| formula | space group | method | remark | result | measured |
|---|---|---|---|---|---|
| CuV₂O₆ | P1̄ | r2SCAN+U | the magnetic order is undecided | largest atomic magnetic moment 0.71 μB; spontaneous magnetization 0.11 T; min(E_non-FM) − E_FM 0.0 meV per magnetic atom | ordered moment = 0.72 μB (for Cu, assuming one of two possible magnetic structures, extrapolated to 0 K, by neutron diffraction, on a powder) |
| F4̄3m CuI(110) on P4̄m2 AlInAs₂(112) [zincblende (110)], coincidence cell 2 | - | HSE06 | not checked against measurements | valence band offset of CuI with respect to AlInAs₂ -0.11 eV; conduction band offset of CuI with respect to AlInAs₂ 1.02 eV | - |
| ordered Nb₂In₀.₅Ga₀.₅ | C2/m | MS-B86bl | - | N(E) within ~0.2 eV of E_F 0.943 states/eV per atom | - |
| Ba₃CaBi₂O₉ | P3̄m1 | r2SCAN | - | hull distance 7 meV per atom; energy of cohesion 4.79 eV per atom; crystal density 7.09 g cm⁻³; SOC-corrected formation energy -2.174 eV per atom | - |